We ran DFT-r2SCAN on calcium iridium silicide (CaIr3Si2) [No. 74] and found that its lightness (L*) is 70, its a* coordinate in CIELAB color space is 7, its b* (CIELAB color) is -5 and its C* is 9.
When NbRh6Pt2 [C2/m] is calculated with DFT-r2SCAN, the volume-normalised absorption cross-section of a small spherical particle in water over 400–700 nm is 8.2 μm²/μm³ and the volume-normalised absorption cross-section of a small spherical particle in water over 700–1350 nm is 2.1 μm²/μm³.
We ran DFT-HSE06 on intermetallic NbFePt2 [No. 123] (fixed NbZnPt2 cell) and found that its calculated VBM–CBM gap is 0.00 eV.
When Ta2WS5Te [No. 156] is calculated with rVV10, the wavenumber of the lowest-lying optical phonon at the Brillouin zone centre (negative if imaginary) is 18.41 1/cm.
When P on C's site next to S on C's site in C [Fd-3m] is calculated with DFT-HSE06, the pair binding energy for E_F = E_v + E_g/2 (energy released on pairing) is -1.37 eV, the pair binding energy for n-type limit, E_F = E_c (energy released on pairing) is 2.19 eV and the pair binding energy for neutral defects (energy released on pairing) is 0.58 eV.
When alpha-quartz SiO2 is calculated with DFT (LDA), the calculated minimum vertical band gap is 6.144 eV. In the lab, SiO2 (P42/mnm) shows an optical gap of 8.75 eV (single crystal, 290 K, optical absorption threshold).
We ran r²SCAN+rVV10 on CuAu2TiSe4 [P21/m] and found that its volume per atom is 22.0 Å³/atom.
When Ti incorporated on the Al sublattice (Ti_Al) in wurtzite AlAs is calculated with r²SCAN with HSE06 band edges, the zero-phonon transition energy for electron capture by the q = +1 defect is 1.49 eV, the relaxation energy for electron capture in charge state +1 is 0.14 eV, the mean phonon energy of the q → q − 1 electron-capture transition with q = +1 is 38 meV, the S (Huang–Rhys, lower bound) for e⁻ capture at q = +1 is 3.7, the classical energy barrier to non-radiative electron capture by the defect in charge state +1 is 3.19 eV and the emission maximum assuming radiative electron capture by a center of charge +1 is 1.35 eV.
When gallium aluminum antimonide (GaAl6Sb7) [No. 173] is calculated with r²SCAN+rVV10, the energy above the convex hull of competing phases is 9 meV/atom.
We ran DFT-r2SCAN on anticotunnite Li2O(1 0 0) surface (Li termination above Li and 2 O) and found that its surface energy is 0.81 J/m2.
When Ca3Al2P4 [C2/c] is calculated with DFT-HSE06, the high-frequency dielectric constant is 7.42, the refractive index n is 2.72, the optical birefringence is 0.125, the normal-incidence reflectance below the band gap is 0.214 and the electronic part of the polarisability (α_el) is 32.6 Å³ per formula unit.
We ran DFT-r2SCAN on intermetallic Pt5Cu2Sn [No. 55] and found that its electronic DOS at the Fermi energy is 0.62 per eV per atom.